When rock-salt HfB (space group Fm-3m, cubic) is calculated with PBEsol, the density is 11.40 g/cm^3, the mean distance to the closest neighbouring atom is 2.398 Å, the cell parameter a is 4.795 Å and the average distance from the B site to its 6 nearest neighbors is 2.398 Å. Experiment gives it a density of 12.8 g/cm³ (cubic, theoretical density) and a = 4.62 Å (NaCl type (B1), phase has wide homogeneity range, X-ray diffraction).
When Sr4S3O (space group Pm-3m, cubic) is calculated with HSEsol, the calculated band gap Eg is 3.2 eV.
When BiBr3 (space group R-3c, rhombohedral) is calculated with r2SCAN+rVV10, averaged at 300 K, the ⟨mh*⟩ is 0.38 m_0.
When Li2AgAl (space group F-43m) is calculated with WC, the volume is 15 Å³/atom. In experiments on it, the volume is 16.00 Å³/atom (diffraction).
When rock-salt ScSb is calculated with PET-OMAD-S (machine-learned potential) (remark: doubtful: differences from other cells or methods may come from unequal k-meshes, smearings or other settings), the average linear thermal expansion coefficient at 300 K is 13.97 ppm/°C and the Grüneisen coefficient at a temperature of 300 K is 1.766.
When BeRb2Cl4 (space group P21/m, monoclinic) is calculated with PBE, the density is 2.43 g/cm^3, the energy above the lowest-energy combination of other phases is -71 meV per atom and the E_coh is 3.41 eV/atom.
When a sheet of rhombohedral GeSe (space group R3m) (5 layers) is calculated with rev-vdW-DF2, the cleaving energy is 1.0 J m-2.
We ran MACE-MPA-0 (machine-learned potential) on ordered PbHf0.5Ti0.5O3 (space group P4mm, tetragonal) and found that its energy difference ΔE with respect to the Amm2 phase is -9.72 meV per atom.